Calculated properties

YZnSbTe (P3m1) was studied in r2SCAN+rVV10, where its volume equals 30 Å³ per atom.
Experimentally, TiO2 (P42/mnm) has a volume of 10.39 Å³/atom (diffraction). Within DFT (r2SCAN), TiO2(B) is found to have a volume of 12 Å³ per atom.
Ca2Ag2Be15 (R-3m) was studied in DFT (r2SCAN), where its volume equals 11 Å³ per atom.
RbBi2IF6 (P-3m1) was studied in r2SCAN+rVV10, where its volume equals 18 Å³ per atom.